Calculated properties

- ZrWN in #129: PET-MAD-S 1.6 (machine-learned potential) elastic stiffness constant C44 64.59 GPa, isotropic Poisson ratio (VRH) 0.324, speed of sound (longitudinal, polycrystalline) 4.910 km s⁻¹, transverse wave speed cT in a polycrystalline solid 2.507 km s⁻¹, elastic Debye temperature θD 345.6 K
- KBaPdAs in #62: HSE theoretical bandgap energy 0.71 eV
- Cu2MgSnSe4 in #121: the Wannier-Mott model (on r2SCAN's masses and permittivity) exciton radius in the hydrogenic Wannier-Mott model 116.3 Å, Eb (Wannier-Mott) 0.006 eV
- rutile RuO2: r²SCAN V/N 10.4 Å³ per atom [experimental value: volume 10.46 Å³/atom (diffraction)]